Calculated properties

crystal, space group, system, experiment, theory, remark, result
orthorhombic Na₂MnN₂ (sodium manganese nitride), Ibam, -, -, r2SCAN meta-GGA, -, electron effective mass along c 0.66 mₑ; effective electron mass in the a direction 4.2 mₑ; electron effective mass along [010] 6.9 mₑ
triclinic C₇H₆ClNO₂, P-1, at 3 GPa, "C7H6ClNO2 (P-1) at ambient pressure: volume 10.99 Å³/atom (293 K, diffraction)", r²SCAN+D3(BJ), doubtful: the cell isn't fully relaxed, atomic volume 8.8 Å³/atom
C7H2Ag2O6, C2/c, -, -, r2SCAN meta-GGA, -, "bandgap (r2SCAN, SOC not included) 1.90 eV"
cubic intermetallic SrMnSn₃, Pm-3m, -, -, DFT (PBEsol), not the ground state, net magnetic moment μ 0.00 μB/atom